Simulation summary

r2SCAN meta-GGA run on Ca2PuIr2 (space group Immm, no. 71) finished: Vzz at the Ca nucleus = 1.88 ×10²¹ V/m², EFG asymmetry parameter η at the Ca site = 0.39, magnitude of the Ca quadrupole coupling constant = 1.85 MHz, highest Ca NQR frequency = 0.390 MHz
r2SCAN meta-GGA run on Fe11Co5 (space group P4/mmm, no. 123) finished: (ρλ)_max (worst transport axis) = 11.2 ×10⁻¹⁶ Ω m², spin polarization of the current = 76 %
r2SCAN+rVV10 run on AgHf2Se4 (space group P2/m, no. 10) finished: calculated density = 7.68 g/cm^3, energy above the lowest-energy combination of other phases = 31 meV atom⁻¹, cohesive energy (E_coh) = 5.20 eV/atom, density of states at the Fermi level = 0.10 per eV per atom
r2SCAN + SOC run on LuN (space group Fm-3m) (remark: The undoped crystal's own electrons and holes change the coefficient by 10 μV/K or more up to 10¹⁹ per cm³ at 300 K, up to 10²⁰ at 600 K and up to 10²⁰ at 900 K, and the second set's often at heavier doping and lower temperature too. Those values, of which some even have their sign reversed, hang on the gap, and on giving electrons and holes the same relaxation time. r2SCAN usually makes a gap too narrow) finished: 300 K conductivity-to-relaxation-time ratio (undoped) = 0.15 ×10¹⁸ per Ω m s, 600 K conductivity-to-relaxation-time ratio (undoped) = 1.9 ×10¹⁸ per Ω m s, 900 K conductivity-to-relaxation-time ratio (undoped) = 5.4 ×10¹⁸ per Ω m s
DFT (PBEsol) run on ZrTi2Ni3Si3 (space group P3m1), +1.5% biaxial strain in the (0001) plane finished: E_strained − E_unstrained = 6.536 meV atom⁻¹, mean in-plane stress σ∥ (positive = tensile) = 4.672 GPa
DFT (PBEsol) run on LaCoGe (space group P4/nmm), -0.75% biaxial strain in the (001) plane finished: a = 4.099 Å, unit-cell parameter c = 7.033 Å, calculated density = 7.601 g/cm^3, average nearest-neighbor distance = 2.591 Å, distance from cobalt to the closest atom in its first coordination shell = 2.389 Å, maximum first-shell bond length around cobalt = 2.389 Å [expt.: unstrained LaCoGe (P4/nmm): a = 4.194, c = 7.028 Å (diffraction)]
r2SCAN+D3(BJ) run on cyclohexasulfur (S) finished: photon energy at which the absorption coefficient reaches 10 μm⁻¹ = 3.187 eV, reflectance R at λ = 589 nm = 21.16 %, real refractive index (589 nm) = 2.704, optical extinction coefficient at a wavelength of 589 nm = 0.001, real refractive index (193 nm) = 1.455, optical extinction coefficient at a wavelength of 193 nm = 1.307 [expt.: S (orthorhombic, Fddd): refractive index 2.04 (at 589 nm, single value)]
r2SCAN meta-GGA run on ordered Hf0.5Zr0.5O2 (space group Pc, no. 7), Sc atom occupying a Hf lattice site complexed with an Y atom occupying a Zr lattice site (Sc_Hf–Y_Zr), compositionally ordered alloy finished: binding energy of the complex (isolated defects minus complex) for (Sc_Hf-Y_Zr) (q = 0) formed from Sc_Hf (q = 0) + Y_Zr (q = 0) = 0.15 eV, binding energy of the complex (isolated defects minus complex) for (Sc_Hf-Y_Zr) (q = -2) formed from Sc_Hf (q = -1) + Y_Zr (q = -1) = -0.12 eV
r2SCAN meta-GGA run on CaScCu2Si2 (space group P-3m1, no. 164) finished: average Bader volume of Ca = 14.2 Å^3, average Bader volume of Sc = 10.4 Å^3, average Bader volume of Cu = 17.2 Å^3, average Bader volume of Si = 23.3 Å^3
r2SCAN with HSE06 band edges run on olivine-type Mg2SiS4 (space group Pnma), Mg on Si's site, in the growth that favours it most (remark: further charges may be stable) finished: formation energy E_f of the defect with charge +3 for a Fermi level at the top of the valence band = 0.80 eV, formation energy E_f of the defect with charge +2 for a Fermi level at the top of the valence band = 1.04 eV, formation energy E_f of the defect with charge +1 for a Fermi level at the top of the valence band = 2.25 eV, formation energy E_f of the defect with charge 0 for a Fermi level at the top of the valence band = 2.98 eV, formation energy E_f of the defect with charge -1 for a Fermi level at the top of the valence band = 3.81 eV, formation energy E_f of the defect with charge -2 for a Fermi level at the top of the valence band = 5.22 eV
HSE06 hybrid DFT run on NbAsS (space group Immm, no. 71), +3% strain along [001], no Poisson relaxation finished: electronic density of states near the Fermi level (within about 0.2 eV) = 0.585 states/eV per atom, E_strained − E_unstrained = 10.66 meV atom⁻¹, stress along the uniaxial loading direction (positive for tension) = 6.645 GPa
r2SCAN+rVV10 run on Cs4NaCe3Se8 (space group R-3m) finished: calculated VBM-to-CBM gap of the insulating spin channel = 1.47 eV
r2SCAN meta-GGA run on Ba3Ga2Ge4O14 (space group P321), at 600 K finished: frequency below which phonons contribute 50% of κL in 100 nm grains = 55 1/cm, frequency below which phonons contribute 90% of κL in 100 nm grains = 172 1/cm
HSE06 hybrid DFT run on LaLuO3 (space group R-3) finished: volume = 16.1 Å^3/atom
r2SCAN meta-GGA run on YNi48Rh15 (space group P-6m2, no. 187) finished: site magnetic moment (max.) = 0.95 μB, saturation magnetisation μ_0M_s = 0.81 T, absolute DOS spin polarization at EF = 79 %, energy advantage of parallel spin alignment over the best alternative arrangement = 31 meV per magnetic atom
r2SCAN shifted to the HSE06 gap run on NaScW2O8 (space group P2/c) finished: direct-transition absorption onset at α = 1 × 10⁴ cm⁻¹ = 4.93 eV, calculated absorption threshold measured from the band-gap energy = 0.16 eV, direct-transition absorption onset at α = 10 × 10⁴ cm⁻¹ = 5.07 eV, optical absorption coefficient for vertical transitions at a wavelength of 589 nm = 0.00 per μm, ideal solar cell efficiency for a 0.5 μm thick absorber with direct absorption only = 0.0 %
r2SCAN meta-GGA run on Y3PdSn3 (space group C2/m, no. 12) finished: Vzz at the Pd nucleus = 4.87 ×10²¹ V/m², EFG asymmetry parameter η at the Pd site = 0.20, magnitude of the Pd quadrupole coupling constant = 77.7 MHz, highest Pd NQR frequency = 23.1 MHz
r2SCAN+rVV10 run on melt-quenched amorphous Si17.4Ge7.2Al6.1Ca5.4O63.8 (remark: a learned potential made the glass) finished: mass density (ρ) = 2.849 g/cm^3, Young's modulus E = 65.594 GPa, mean coordination of the cations = 4.371, mean bond length = 1.843 Å, formation energy relative to the pure elements = -2.787 eV/atom
r2SCAN meta-GGA run on NaSrBe2Ni6ScAl13O36 (space group Pm, no. 6) finished: calculated density = 4.38 g/cm^3, energy above the lowest-energy combination of other phases = 36 meV atom⁻¹, cohesive energy (E_coh) = 5.76 eV/atom
r2SCAN+rVV10 run on Ta2Te3 (space group C2/m) finished: W_adh with MgO(001) (DFT, r²SCAN+rVV10) = 0.34 J/m^2, interfacial energy with MgO(001) (r2SCAN+rVV10) = 1.11 J/m^2
r2SCAN meta-GGA run on ordered Ca3Al2Sb3.5As0.5 (space group Pm, no. 6), (001) slab finished: surface energy per unit area = 0.53 J/m^2
r2SCAN meta-GGA run on ScAg5Zn6 (space group Immm, no. 71) finished: (ρλ)_max (worst transport axis) = 16.1 ×10⁻¹⁶ Ω m²
HSE06 hybrid DFT run on GaAtCl (space group C2/m) finished: calculated E_gap = 2.46 eV
vdW-DF-cx run on Rb4ZnCdPbSn (space group Cm) finished: calculated E_gap = 0.27 eV
r2SCAN meta-GGA run on Y3Ga2Al7 (space group Cmmm, no. 65) finished: Y-4d N(EF) per eV per Y atom = 0.55, Ga-4s N(EF) per eV per Ga atom = 0.023, Ga-4p N(EF) per eV per Ga atom = 0.13, Al-3p N(EF) per eV per Al atom = 0.18
HSE06 hybrid DFT run on ordered Pt2Ge0.5Si0.5 (space group P4/mmm, no. 123) finished: volume = 15.9 Å^3/atom
HSE06 hybrid DFT run on CaZn(SO4)2 (space group C2/m, no. 12) finished: calculated lowest direct bandgap = 7.23 eV, calculated Eg^SOC = 7.09 eV
r2SCAN+rVV10 shifted to the HSE06 gap run on ordered TlBr0.8Cl0.2 (space group Immm, no. 71) finished: na(589 nm) = 2.31, index of refraction along b at a wavelength of 589 nm = 2.32, c-axis refractive index at 589 nm = 2.31
r2SCAN shifted to the HSE06 gap run on HoErO2(CN2) (space group P3m1, no. 156) (remark: 4f levels left out) finished: direct-transition absorption onset at α = 1 × 10⁴ cm⁻¹ = 6.07 eV, calculated absorption threshold measured from the band-gap energy = 0.85 eV, direct-transition absorption onset at α = 10 × 10⁴ cm⁻¹ = 6.42 eV, optical absorption coefficient for vertical transitions at a wavelength of 589 nm = 0.00 per μm, ideal solar cell efficiency for a 0.5 μm thick absorber with direct absorption only = 0.0 %
a thermal average over PBEsol's bands (fitted to HSE06's) run on lithium niobate-type ZnGeO3 finished: HSE06 conductivity effective mass of electrons = 0.277 m_0
r2SCAN meta-GGA run on Ca6SnO8 (space group Fm-3m, no. 225), 300 K finished: phonon thermal conductivity = 8.6 W m-1 K-1, lattice contribution to thermal conductivity in the isotopically pure limit = 8.7 W m-1 K-1, lattice thermal conductivity at a grain size of 100 nm = 5.1 W m-1 K-1, lattice thermal diffusivity = 3.6 mm²/s, constant-volume heat capacity = 2.37 MJ/(m³ K), Cv-weighted anharmonic phonon linewidth as % of frequency = 1.7
r2SCAN meta-GGA run on α-Al2O3 (space group R-3c), C on Al's site next to C on O's site (remark: a level of C_Al–C_O may be missing) finished: (+3/0) defect level above the top of the valence band = 2.11 eV, (0/−1) defect level above the top of the valence band = 2.80 eV, (−1/−3) defect level above the top of the valence band = 4.86 eV